Computed values

Crystal  Symmetry  Method  Result  lab value
LiSeAsS  Cm  hybrid DFT (HSE06)  lattice parameter a 5.416 Å; lattice parameter b 5.313 Å; c-axis lattice parameter 5.678 Å; mass density 3.928 g/cc; ⟨dNN⟩ 2.365 Å; lattice parameter β (conventional cell) 93.50 °  -
ThS  Fm-3m  PBE0  lattice parameter a 5.688 Å  a = 5.67 Å (NaCl type)
Cu4 Ti3  I4/mmm, tetragonal  DFT (PBEsol)  lattice parameter a 3.097 Å; c-axis lattice parameter 19.59 Å; mass density 7.032 g/cc; ⟨dNN⟩ 2.559 Å; min. Ti–1NN distance 2.587 Å; longest Ti–X distance (X = first-shell neighbor) 3.100 Å  a = 3.13, c = 19.94 Å (tetragonal)
calcium ferrite-type CaAl2O4  -  DFT (r2SCAN)  lattice parameter a 8.907 Å; lattice parameter b 2.867 Å; c-axis lattice parameter 10.31 Å; mass density 3.986 g/cc; ⟨dNN⟩ 1.972 Å  a = 8.92, b = 2.871, c = 10.316 Å (powder, X-ray diffraction, on the paper's own axes); CaAl2O4 (P21/c): density 2.98 g/cm³
BaTe  Pm-3m  DFT (r2SCAN)  lattice parameter a 4.242 Å; mass density 5.765 g/cc; ⟨dNN⟩ 3.673 Å; min. Te–1NN distance 3.673 Å; longest Te–X distance (X = first-shell neighbor) 3.673 Å  BaTe (Fm-3m): density 5.13 g/cm³ (298 K)
Au2 Ge2 La1  I4/mmm, tetragonal  LAK  lattice parameter a 4.538 Å; c-axis lattice parameter 10.690 Å  a = 4.422, c = 10.45 Å (ThCr2Si2-type tetragonal, 300 K, powder XRD)
olivine lithium iron phosphate  -  PBE+U  lattice parameter a 10.475 Å; lattice parameter b 6.074 Å; c-axis lattice parameter 4.752 Å  a = 10.324, b = 6.004, c = 4.694 Å (olivine, powder, Pnma setting, X-ray diffraction, on the paper's own axes)